First-principles data

According to Boltzmann equation in r²SCAN, BaPdO$_2$ in Cmcm has an orientation-averaged phonon thermal conductivity at 300 K from r²SCAN Boltzmann transport calculations of 7.12 W/m·K.
At the Boltzmann equation in r²SCAN+rVV10 level, orthorhombic antiperovskite Ba$_3$GeO (temperature: 300) shows an orientation-averaged phonon thermal conductivity at 300 K from r²SCAN Boltzmann transport calculations of 1.17 W/m·K. As measured, it has a thermal conductivity of 0.77 W/(m K) (polycrystal, 80.4% dense, 300 K, less the electrons' part, laser flash).
According to Boltzmann equation in r²SCAN, CsNbWN₄ in P6₃, no. 173 (temperature: 300) has an orientation-averaged phonon thermal conductivity at 300 K from r²SCAN Boltzmann transport calculations of 1.55 W/m·K.
At the Boltzmann equation in r²SCAN level, potassium cuprate(III) in Cmcm (temperature: 300) shows an orientation-averaged phonon thermal conductivity at 300 K from r²SCAN Boltzmann transport calculations of 6.24 W/m·K.
At the Boltzmann equation in r²SCAN level, NaSb(BO3)2 in R-3 (temperature: 300) shows an orientation-averaged phonon thermal conductivity at 300 K from r²SCAN Boltzmann transport calculations of 11.99 W/m·K.
According to Boltzmann equation in r²SCAN, SrCo$_2$PtO$_6$ in C2/m (temperature: 300) has an orientation-averaged phonon thermal conductivity at 300 K from r²SCAN Boltzmann transport calculations of 18.09 W/m·K.
According to Boltzmann equation in r²SCAN, KTmS2 in R-3m (temperature: 300) has an orientation-averaged phonon thermal conductivity at 300 K from r²SCAN Boltzmann transport calculations of 4.95 W/m·K, a smallest principal value of the lattice thermal conductivity tensor at 300 K calculated with the r²SCAN functional of 2.80 W/m·K, a κ$_L$,max/κ$_L$,min (r2SCAN, 300 K) of 2.2, a mean phonon Γ/ω (r2SCAN, 300 K) of 1.7 % and a relative coherence contribution to the lattice thermal conductivity at 300 K (BTE, r2SCAN) of 2 %.
According to Boltzmann equation in r²SCAN, KNa$_2$AgO$_2$ in Pnnm has an orientation-averaged phonon thermal conductivity at 300 K from r²SCAN Boltzmann transport calculations of 2.71 W/m·K.
At the Boltzmann equation in r²SCAN level, Sc$_2$WN$_4$ in Fd$\bar{3}$m (temperature: 300, grain: 50) shows an orientation-averaged phonon thermal conductivity at 300 K from r²SCAN Boltzmann transport calculations of 19.19 W/m·K and a κ$_L$ (r2SCAN, T = 300 K, grain size 50 nm) of 6.7 W/m·K.
According to Boltzmann equation in r²SCAN+rVV10, Y$_2$O$_2$IBr in P4mm (temperature: 300) has an orientation-averaged phonon thermal conductivity at 300 K from r²SCAN Boltzmann transport calculations of 5.18 W/m·K, a κ$_{lat}$ along the lowest-conductivity axis (T = 300 K, BTE, r²SCAN) of 0.68 W/m·K, a lattice thermal conductivity anisotropy κ$_{max}$/κ$_{min}$ at 300 K (dispersion-corrected r2SCAN) of 11.0, a mean relative phonon linewidth at 300 K (dispersion-corrected r2SCAN) of 1.8 % and a relative coherence contribution to the lattice thermal conductivity at 300 K (BTE, r2SCAN) of 2 %.
According to Boltzmann equation in r²SCAN, Lu$_2$Zn$_3$P$_4$ in P6$_3$/mmc (temperature: 300) has an orientation-averaged phonon thermal conductivity at 300 K from r²SCAN Boltzmann transport calculations of 6.61 W/m·K, a smallest principal value of the lattice thermal conductivity tensor at 300 K calculated with the r²SCAN functional of 2.61 W/m·K, a κ$_L$,max/κ$_L$,min (r2SCAN, 300 K) of 3.3, a mean phonon Γ/ω (r2SCAN, 300 K) of 1.9 % and a relative coherence contribution to the lattice thermal conductivity at 300 K (BTE, r2SCAN) of 2 %.
According to Boltzmann equation in r²SCAN, SrRh$_2$O$_4$ in Pmmn (temperature: 300, grain: 20) has an orientation-averaged phonon thermal conductivity at 300 K from r²SCAN Boltzmann transport calculations of 23.27 W/m·K, a κ$_{lat}$ along the lowest-conductivity axis (T = 300 K, BTE, r²SCAN) of 8.23 W/m·K, a ratio of κ$_L$ in the most conductive direction to that in the least conductive at 300 K (Boltzmann transport, r²SCAN) of 4.47, a mean fractional phonon linewidth at T = 300 K from r²SCAN Boltzmann transport calculations of 0.7 %, a relative coherence contribution to the lattice thermal conductivity at 300 K (BTE, r2SCAN) of 1 % and a κ$_L$ (r2SCAN, T = 300 K, grain size 20 nm) of 8.3 W/m·K.
According to Boltzmann equation in r²SCAN, hexagonal diyttrium dioxide sulfide (temperature: 300, grain: 20) has an orientation-averaged phonon thermal conductivity at 300 K from r²SCAN Boltzmann transport calculations of 15.88 W/m·K, a κ$_{lat}$ along the lowest-conductivity axis (T = 300 K, BTE, r²SCAN) of 12.57 W/m·K, a ratio of κ$_L$ in the most conductive direction to that in the least conductive at 300 K (Boltzmann transport, r²SCAN) of 1.40, a mean fractional phonon linewidth at T = 300 K from r²SCAN Boltzmann transport calculations of 1.1 %, a relative coherence contribution to the lattice thermal conductivity at 300 K (BTE, r2SCAN) of 1 % and a κ$_L$ (r2SCAN, T = 300 K, grain size 20 nm) of 5.2 W/m·K.
At the Boltzmann equation in r²SCAN+U level, NaCo₂AuO₄ in P6̄m2, no. 187 (temperature: 300) shows an orientation-averaged phonon thermal conductivity at 300 K from r²SCAN Boltzmann transport calculations of 38.01 W/m·K.
According to Boltzmann equation in r²SCAN, O3-NaRhO$_2$ (temperature: 300, grain: 20) has an orientation-averaged phonon thermal conductivity at 300 K from r²SCAN Boltzmann transport calculations of 39.19 W/m·K, a κ$_{lat}$ along the lowest-conductivity axis (T = 300 K, BTE, r²SCAN) of 9.13 W/m·K, a ratio of κ$_L$ in the most conductive direction to that in the least conductive at 300 K (Boltzmann transport, r²SCAN) of 5.94, a mean fractional phonon linewidth at T = 300 K from r²SCAN Boltzmann transport calculations of 1.0 %, a relative coherence contribution to the lattice thermal conductivity at 300 K (BTE, r2SCAN) of 0.0 % and a κ$_L$ (r2SCAN, T = 300 K, grain size 20 nm) of 11.2 W/m·K.
According to Boltzmann equation in r²SCAN+rVV10, samarium(III) oxyiodide in P4/nmm (temperature: 300) has an orientation-averaged phonon thermal conductivity at 300 K from r²SCAN Boltzmann transport calculations of 6.87 W/m·K, a κ$_{lat}$ along the lowest-conductivity axis (T = 300 K, BTE, r²SCAN) of 1.01 W/m·K, a lattice thermal conductivity anisotropy κ$_{max}$/κ$_{min}$ at 300 K (dispersion-corrected r2SCAN) of 9.7, a mean relative phonon linewidth at 300 K (dispersion-corrected r2SCAN) of 1.3 % and a relative coherence contribution to the lattice thermal conductivity at 300 K (BTE, r2SCAN) of 1 %.